Crystal  Space group  Case  Functional  Remark  Result  measured
tetragonal Ba₄Zn  I4/m, No. 87  -  PET-OMAD-S (machine-learned potential)  -  formation energy from the elements -0.04 eV atom⁻¹  -
trigonal Pu₂AsI₂  P3̄m1, No. 164  -  r2SCAN+rVV10  -  on-site magnetic moment m_Pu 5.01 μB; on-site magnetic moment m_As -0.14 μB; on-site magnetic moment m_I -0.04 μB  -
pyrite-type SnN₂  -  -  PBEsol  -  bulk modulus B 195 GPa  bulk modulus 219 GPa
CsK(ClO4)2  R-3m  electrons  HSE06+SOC  -  thermoelectric power (TEP) at 600 K with doping of 1e+18 per cubic centimetre -503 μV K⁻¹; thermoelectric power (TEP) at 600 K with doping of 1e+19 per cubic centimetre -307 μV K⁻¹; thermoelectric power (TEP) at 600 K with doping of 1e+20 per cubic centimetre -130 μV K⁻¹  -
orthorhombic indium diiodide (InI₂)  Pnna, No. 52  -  r2SCAN+rVV10  -  elastic stiffness constant C44 5.1 GPa; elastic stiffness constant C55 4.0 GPa; elastic stiffness constant C66 7.4 GPa  -
tetragonal ordered Ba₀.₅Sr₀.₅AgO₂  I4/mmm, No. 139  -  r²SCAN  -  plasma frequency 4.28 eV; √⟨v_F²⟩ 8.69 ×10⁵ m/s; ρ0λ product 23.8 ×10⁻¹⁶ Ω m²; minimum plasma frequency 0.55 eV; maximum plasma energy ħω_p 5.22 eV; electrical resistivity times electron mean free path (ρ·λ) for transport along the best axis 15.9 ×10⁻¹⁶ Ω m²  -
triclinic Rh(SO₄)F  P1̄, No. 2  -  r²SCAN  -  elastic stiffness constant C24 -24.1 GPa; elastic stiffness constant C25 13.4 GPa; elastic stiffness constant C26 -17.5 GPa; elastic stiffness constant C34 6.1 GPa; elastic stiffness constant C35 -10.7 GPa; elastic stiffness constant C36 -10.7 GPa  -
rhombohedral ScHBrI  R3m, No. 160  -  HSE12  -  theoretical bandgap energy 3.36 eV  -
rhombohedral rubidium fluoride (RbF)  R3m, No. 160  -  HISS  -  theoretical bandgap energy 8.45 eV  RbF (phase not stated): band gap 10.3 eV (single crystal, direct)
GaAs0.927N0.073  F-43m  random alloy  r²SCAN  -  formation energy from the elements -0.41 eV atom⁻¹  -
triclinic Ag₄C₂S₅O  P1, No. 1  -  PBEsol  doubtful  hole effective mass mh* harmonically averaged over directions 1.003 m₀  -
orthorhombic ZrVMo  Imma, No. 74  -  r²SCAN  -  imaginary dielectric function ε2 (interband only) at 0.5 eV 85; imaginary dielectric function ε2 (interband only) at 0.75 eV 52; imaginary dielectric function ε2 (interband only) at 1 eV 39; imaginary dielectric function ε2 (interband only) at 1.25 eV 39; imaginary dielectric function ε2 (interband only) at 1.5 eV 43; imaginary dielectric function ε2 (interband only) at 2 eV 38  -
rhombohedral CdGe₂As₂  R3̄m, No. 166  -  HSE12s  -  electronic density of states near the Fermi level (within about 0.2 eV) 0.234 states/eV per atom  -
K2Ag2GeS4  Fddd  (001) surface, 5.2 Å film  HSE06  -  surface IP 5.70 eV  -
monoclinic SrAcTcN₄  P2₁/m, No. 11  -  r²SCAN  -  Vzz(Tc) -5.80 ×10²¹ V/m²; electric field gradient asymmetry η at the technetium nucleus 0.30; Tc quadrupolar coupling magnitude 18.1 MHz; maximum technetium nuclear quadrupole resonance (NQR) frequency 2.99 MHz  -
monoclinic KLuGeSe₃  P2₁/m, No. 11  -  r2SCAN+rVV10 shifted to the HSE06 gap  -  n at 589 nm along the indicatrix axis 20° from the crystallographic c axis 2.58; real part of the refractive index at 589 nm with the electric field 39° off the a axis 2.71; b-axis refractive index at 589 nm 4.47  -